DFT results

We ran r2SCAN+U and HSE06 on 12R-Rb₂LiFeF₆ and found that its ion-clamped dielectric constant is 2.22, its ε_ion is 5.70, its optical refractive index is 1.49, its birefringence is 0.003, its normal-incidence reflectivity from ε_∞ is 0.039 and its electronic polarizability is 9.81 Å³ per formula unit.

When BiCdO₂Cl [P2₁/m, #11] is calculated with r2SCAN and r2SCAN+rVV10, the ion-clamped dielectric constant is 4.46, the ε_ion is 10.3, the optical refractive index is 2.11, the birefringence is 0.117, the normal-incidence reflectivity from ε_∞ is 0.128 and the electronic polarizability is 11.8 Å³ per formula unit.

When Ge₃N₄ [I-43d, #220] is calculated with DFT-HSE06, the ion-clamped dielectric constant is 5.02, the optical refractive index is 2.24, the birefringence is 0.000, the normal-incidence reflectivity from ε_∞ is 0.147 and the electronic polarizability is 10.8 Å³ per formula unit. In the lab, Ge3N4 (Fd-3m) shows a refractive index of 2.4 (Brillouin scattering combined with laser ultrasonics).

When V₂Mo₃O₁₄ [Pc, #7] is calculated with r2SCAN+U, the ion-clamped dielectric constant is 5.41, the frequency of the lowest-lying optical mode is -62 cm-1, the maximum zone-center phonon frequency with LO-TO splitting is 1066 cm-1, the maximum principal-axis Born charge Z* for Mo is 10.41 e and the largest principal refractive index is 2.56.

When SrPt(PO₄)₂ [C2/m, #12] is calculated with DFT-r2SCAN, the ion-clamped dielectric constant is 3.54, the ε_ion is 8.37, the optical refractive index is 1.88, the birefringence is 0.122, the normal-incidence reflectivity from ε_∞ is 0.094 and the electronic polarizability is 16.7 Å³ per formula unit.

When RbMnF₄·H₂O [C2/c, #15] is calculated with r2SCAN+U and HSE06, the ion-clamped dielectric constant is 2.20, the ε_ion is 3.75, the optical refractive index is 1.48, the birefringence is 0.045, the normal-incidence reflectivity from ε_∞ is 0.038 and the electronic polarizability is 7.79 Å³ per formula unit.

We ran DFT-HSE06 on AsO₂ [Pnma, #62] and found that its ion-clamped dielectric constant is 3.38, its optical refractive index is 1.84, its birefringence is 0.104, its normal-incidence reflectivity from ε_∞ is 0.087 and its electronic polarizability is 4.24 Å³ per formula unit.

We ran r2SCAN+U and HSE06 on KV(SO₄)₂ [C2/m, #12] and found that its ion-clamped dielectric constant is 2.59, its ε_ion is 4.19, its optical refractive index is 1.61, its birefringence is 0.103, its normal-incidence reflectivity from ε_∞ is 0.055 and its electronic polarizability is 13.7 Å³ per formula unit.

When Pd₃P₂Se₆S₂ [P-3m1, #164] is calculated with r2SCAN and r2SCAN+rVV10, the ion-clamped dielectric constant is 7.32, the ε_ion is 0.71, the optical refractive index is 2.70, the birefringence is 0.012, the normal-incidence reflectivity from ε_∞ is 0.212 and the electronic polarizability is 52.7 Å³ per formula unit.

When NaAlO₂ [I-42d, #122] is calculated with DFT-r2SCAN, the ion-clamped dielectric constant is 2.52, the frequency of the lowest-lying optical mode is 145 cm-1, the maximum zone-center phonon frequency with LO-TO splitting is 918 cm-1 and the Pekar factor 1/ε_∞ − 1/ε_0 is 0.242.

When TiGeF6 [Fm-3m] is calculated with DFT-HSE06, the ion-clamped dielectric constant is 2.59, the optical refractive index is 1.61, the birefringence is 0.000, the normal-incidence reflectivity from ε_∞ is 0.055 and the electronic polarizability is 11.4 Å³ per formula unit.

When cubic CsMgPO₄·6H₂O is calculated with DFT-HSE06, the ion-clamped dielectric constant is 2.20, the optical refractive index is 1.48, the birefringence is 0.000, the normal-incidence reflectivity from ε_∞ is 0.038 and the electronic polarizability is 17.1 Å³ per formula unit.

We ran DFT-r2SCAN on AgBS₂O₈ [P4/ncc, #130] and found that its ion-clamped dielectric constant is 2.78, its ε_ion is 6.81, its optical refractive index is 1.67, its birefringence is 0.000, its normal-incidence reflectivity from ε_∞ is 0.062 and its electronic polarizability is 12.2 Å³ per formula unit.

When Mg(ClO₄)₂ [P2₁/c, #14] is calculated with DFT-r2SCAN, the ion-clamped dielectric constant is 2.30, the ε_ion is 2.22, the optical refractive index is 1.52, the birefringence is 0.006, the normal-incidence reflectivity from ε_∞ is 0.042 and the electronic polarizability is 10.2 Å³ per formula unit.

We ran DFT-r2SCAN on Cu2MgGeSe4 [I-42m] and found that its ion-clamped dielectric constant is 9.51, its ε_ion is 2.06, its optical refractive index is 3.08, its birefringence is 0.239, its normal-incidence reflectivity from ε_∞ is 0.260 and its electronic polarizability is 31.9 Å³ per formula unit.

When CaTiVO5 [C2/c] is calculated with r2SCAN+U and HSE06, the ion-clamped dielectric constant is 4.68, the optical refractive index is 2.16, the birefringence is 0.106, the normal-incidence reflectivity from ε_∞ is 0.135, the electronic polarizability is 12.9 Å³ per formula unit and the highest polar LO phonon frequency is 884 cm-1.

We ran r2SCAN+U and HSE06 on Cs₂VO(P₂O₇) [Pnma, #62] and found that its ion-clamped dielectric constant is 2.51, its ε_ion is 3.84, its optical refractive index is 1.58, its birefringence is 0.013, its normal-incidence reflectivity from ε_∞ is 0.051 and its electronic polarizability is 18.6 Å³ per formula unit.